Computed values

With HSE, we obtain for Tl2PbInBr6 [R3, rhombohedral] a max. abs. magnetic moment per In atom (within atomic spheres) of 0.28 μ_B.
With HSE, we obtain for CrAmI6 [C2/m] a max. abs. magnetic moment per Am atom (within atomic spheres) of 5.97 μ_B and a max. abs. magnetic moment per Cr atom (within atomic spheres) of 3.23 μ_B.
With HSE, we obtain for LiSnVCl6 [P-31c, trigonal] a max. abs. magnetic moment per V atom (within atomic spheres) of 1.76 μ_B.
Calculations on MgMnV(PO4)2F2 [P1, triclinic] with HSE yield a max. abs. magnetic moment per Mn atom (within atomic spheres) of 3.34 μ_B and a max. abs. magnetic moment per V atom (within atomic spheres) of 1.46 μ_B.
Calculations on C26H26Br2CuN6O2S2 [P-1, triclinic] with HSE yield a max. abs. magnetic moment per Cu atom (within atomic spheres) of 0.75 μ_B.
With HSE, we obtain for Li2FeV(P2O7)2 [P1, triclinic] a max. abs. magnetic moment per Fe atom (within atomic spheres) of 4.08 μ_B and a max. abs. magnetic moment per V atom (within atomic spheres) of 1.55 μ_B.
Calculations on NiPt3O6 [Cmmm, orthorhombic] with HSE yield a max. abs. magnetic moment per Ni atom (within atomic spheres) of 1.75 μ_B.
Calculations on KCu3Cl6 [C2/m, monoclinic] with HSE yield a max. abs. magnetic moment per Cu atom (within atomic spheres) of 0.51 μ_B and a max. abs. magnetic moment per Cl atom (within atomic spheres) of 0.12 μ_B.
Calculations on Mn13FeSi2O22 [P-3m1] with HSE yield a max. abs. magnetic moment per Mn atom (within atomic spheres) of 4.34 μ_B and a max. abs. magnetic moment per Fe atom (within atomic spheres) of 4.06 μ_B.
With HSE, we obtain for BaSr2MnCl8 [P2/m, monoclinic] a max. abs. magnetic moment per Mn atom (within atomic spheres) of 4.53 μ_B.
With HSE, we obtain for C12H12Br4CuN2 [P-1, triclinic] a max. abs. magnetic moment per Cu atom (within atomic spheres) of 0.61 μ_B.
Calculations on Mn2(HPO3)F2 [Pnma] with HSE yield a max. abs. magnetic moment per Mn atom (within atomic spheres) of 4.27 μ_B.
With HSE, we obtain for RaMn2O(PO4)2 [C2, monoclinic] a max. abs. magnetic moment per Mn atom (within atomic spheres) of 3.28 μ_B.
Calculations on BaAgCr2O8 [P-1, triclinic] with HSE yield a max. abs. magnetic moment per Ag atom (within atomic spheres) of 0.53 μ_B and a max. abs. magnetic moment per O atom (within atomic spheres) of 0.10 μ_B.
With HSE, we obtain for SrGa3(BO3)4 [R32, rhombohedral] a max. abs. magnetic moment per O atom (within atomic spheres) of 0.11 μ_B.
With HSE, we obtain for MnWO4 [C2/c] a max. abs. magnetic moment per Mn atom (within atomic spheres) of 4.14 μ_B. In experiments on MnWO4 (wolframite, monoclinic P2/c), the ordered moment is 4.5 μB (for Mn, 9 K, neutron diffraction).
Calculations on K2Mn3(SO4)3(OH)2·2H2O [Cmc21] with HSE yield a max. abs. magnetic moment per Mn atom (within atomic spheres) of 4.27 μ_B.
Calculations on LaFe4Cm3O12 [Pm] with HSE yield a largest absolute local magnetic moment on Cm (within atomic spheres) of 6.42 μ_B and a max. abs. magnetic moment per Fe atom (within atomic spheres) of 3.98 μ_B.
With HSE, we obtain for TlCdFe2Cl8 [P1, triclinic] a max. abs. magnetic moment per Fe atom (within atomic spheres) of 3.92 μ_B and a max. abs. magnetic moment per Cl atom (within atomic spheres) of 0.18 μ_B.
Calculations on Ba2Cu2FeF12 [P-1, triclinic] with HSE yield a max. abs. magnetic moment per Fe atom (within atomic spheres) of 4.08 μ_B, a max. abs. magnetic moment per Cu atom (within atomic spheres) of 1.06 μ_B and a max. abs. magnetic moment per F atom (within atomic spheres) of 0.14 μ_B.